cubic NaLi$_{2}$As [Fm$\bar{3}$m, No. 225] by PET-OMat-S (machine-learned potential) (remark: without LO-TO splitting) -> highest phonon wavenumber at q = 0 (without LO–TO splitting) 318 cm^-1
antifluorite Mg$_{2}$Si by GGA-PBEsol (remark: without LO-TO splitting) -> highest phonon wavenumber at q = 0 (without LO–TO splitting) 281 cm^-1 [measured: highest zone-centre phonon 266.9 cm⁻¹ (300 K, infrared-active TO mode)]
PbClF [P-62m] by HSE06 hybrid DFT (remark: without LO-TO splitting) -> highest phonon wavenumber at q = 0 (without LO–TO splitting) 257 cm^-1
cubic IrCuAl [F$\bar{4}$3m, No. 216] by GGA-PBEsol (remark: without LO-TO splitting) -> highest phonon wavenumber at q = 0 (without LO–TO splitting) 279 cm^-1
orthorhombic BaGa$_{2}$Se$_{4}$ [Cccm, No. 66] by r2SCAN+rVV10 (remark: without LO-TO splitting) -> highest phonon wavenumber at q = 0 (without LO–TO splitting) 291 cm^-1
tetragonal TaMo$_{2}$ [I4/mmm, No. 139] by PET-OMAD-S (machine-learned potential) (remark: without LO-TO splitting) -> highest phonon wavenumber at q = 0 (without LO–TO splitting) 266 cm^-1
beta-cristobalite SiO$_{2}$ [I$\bar{4}$2d, No. 122] by PET-OMAD-S (machine-learned potential) (remark: without LO-TO splitting) -> highest phonon wavenumber at q = 0 (without LO–TO splitting) 1091 cm^-1 [measured: SiO2 (P42/mnm): highest zone-centre phonon 966.2 cm⁻¹ (Raman)]
A-type La$_{2}$O$_{3}$, ε_[11$\bar{2}$0] = -0.5%, uniaxial by GGA-PBEsol (remark: without LO-TO splitting) -> highest phonon wavenumber at q = 0 (without LO–TO splitting) 439 cm^-1 [measured: unstrained La2O3 (P-3m1): highest zone-centre phonon 408 cm⁻¹ (single crystal, Raman spectroscopy)]
Ag2CuRu [P3m1] by GGA-PBEsol (remark: without LO-TO splitting) -> highest phonon wavenumber at q = 0 (without LO–TO splitting) 239 cm^-1
tetragonal CdZnS$_{2}$ [P$\bar{4}$m2, No. 115] by GGA-PBEsol (remark: without LO-TO splitting) -> highest phonon wavenumber at q = 0 (without LO–TO splitting) 307 cm^-1
tetragonal MgZn$_{2}$Se$_{3}$ [I$\bar{4}$m2, No. 119] by PET-OMAD-S (machine-learned potential) (remark: without LO-TO splitting) -> highest phonon wavenumber at q = 0 (without LO–TO splitting) 315 cm^-1
ferroelectric NaNO$_{2}$, (010) plane strained biaxially by -1% by GGA-PBEsol (remark: without LO-TO splitting) -> highest phonon wavenumber at q = 0 (without LO–TO splitting) 1345 cm^-1 [measured: unstrained NaNO2 (ferroelectric, Imm2): highest zone-centre phonon 1320 cm⁻¹ (298 K, A1 internal mode nu1, only TO modes listed)]
2H-ZnS, (0001) plane strained biaxially by +0.75% by Stillinger-Weber (force field) (remark: without LO-TO splitting) -> highest phonon wavenumber at q = 0 (without LO–TO splitting) 471 cm^-1 [measured: unstrained ZnS (F-43m): highest zone-centre phonon 277 cm⁻¹ (Raman scattering at room temperature)]
orthorhombic LiBiNb$_{2}$O$_{7}$ [Aem2, No. 39] by HSE06 hybrid DFT (remark: without LO-TO splitting) -> highest phonon wavenumber at q = 0 (without LO–TO splitting) 983 cm^-1
GaAl2N3 [P3m1] by GGA-PBEsol (remark: without LO-TO splitting) -> highest phonon wavenumber at q = 0 (without LO–TO splitting) 773 cm^-1
hexagonal BaGa$_{12}$O$_{19}$ [P6$_{3}$mc, No. 186] by r2SCAN meta-GGA (remark: without LO-TO splitting) -> highest phonon wavenumber at q = 0 (without LO–TO splitting) 753 cm^-1
gahnite (ZnAl$_{2}$O$_{4}$) by GGA-PBEsol (remark: without LO-TO splitting) -> highest phonon wavenumber at q = 0 (without LO–TO splitting) 754 cm^-1 [measured: highest zone-centre phonon 758 cm⁻¹ (single crystal, Raman)]
rock-salt SrSe [Fm-3m], at 2 GPa by GGA-PBEsol (remark: without LO-TO splitting) -> highest phonon wavenumber at q = 0 (without LO–TO splitting) 149 cm^-1 [measured: SrSe (Fm-3m) at ambient pressure: zone-centre TO phonon 141 cm⁻¹]
marcasite-type OsP$_{2}$ by DFT-LDA (remark: without LO-TO splitting) -> highest phonon wavenumber at q = 0 (without LO–TO splitting) 543 cm^-1
hexagonal Os [P6$_{3}$/mmc, No. 194] by r2SCAN meta-GGA (remark: without LO-TO splitting) -> highest phonon wavenumber at q = 0 (without LO–TO splitting) 220 cm^-1
SrCd2P2 [P-3m1] by GGA-PBEsol (remark: without LO-TO splitting) -> highest phonon wavenumber at q = 0 (without LO–TO splitting) 256 cm^-1
monoclinic TlAuCl$_{4}$ [C2/c, No. 15] by r2SCAN+rVV10 (remark: without LO-TO splitting) -> highest phonon wavenumber at q = 0 (without LO–TO splitting) 357 cm^-1
YB3O6 [P1] by r2SCAN meta-GGA (remark: without LO-TO splitting) -> highest phonon wavenumber at q = 0 (without LO–TO splitting) 1476 cm^-1
trigonal Y$_{3}$ScIn$_{4}$Ga$_{4}$N$_{12}$ [P3m1, No. 156] by PET-MAD-S 1.6 (machine-learned potential) (remark: without LO-TO splitting) -> highest phonon wavenumber at q = 0 (without LO–TO splitting) 632 cm^-1
RuMo [R-3m] by r2SCAN meta-GGA (remark: without LO-TO splitting) -> highest phonon wavenumber at q = 0 (without LO–TO splitting) 156 cm^-1
cubic WV$_{2}$ [Fd$\bar{3}$m, No. 227] by MACE-MPA-0 (machine-learned potential) (remark: without LO-TO splitting) -> highest phonon wavenumber at q = 0 (without LO–TO splitting) 230 cm^-1
InGaTe$_{2}$, 2D sheet by GGA-PBEsol (remark: without LO-TO splitting) -> highest phonon wavenumber at q = 0 (without LO–TO splitting) 246 cm^-1
zinc-blende CdTe [F$\bar{4}$3m, No. 216], (001) in-plane biaxial strain of +2%, no out-of-plane cell relaxation by GGA-PBEsol (remark: without LO-TO splitting) -> highest phonon wavenumber at q = 0 (without LO–TO splitting) 132 cm^-1 [measured: unstrained CdTe (F-43m): highest zone-centre phonon 141 cm⁻¹ (Raman scattering)]
hexagonal close-packed Tl by GGA-PBEsol (remark: without LO-TO splitting) -> highest phonon wavenumber at q = 0 (without LO–TO splitting) 90 cm^-1
half-Heusler MgCuBi [F$\bar{4}$3m, No. 216] by PET-OMAD-S (machine-learned potential) (remark: without LO-TO splitting) -> highest phonon wavenumber at q = 0 (without LO–TO splitting) 193 cm^-1
cubic AuPdIn [F$\bar{4}$3m, No. 216] by GGA-PBE (remark: without LO-TO splitting) -> highest phonon wavenumber at q = 0 (without LO–TO splitting) 150 cm^-1
K2Cd2PSb [P3m1] by PET-MAD-S 1.6 (machine-learned potential) (remark: without LO-TO splitting) -> highest phonon wavenumber at q = 0 (without LO–TO splitting) 191 cm^-1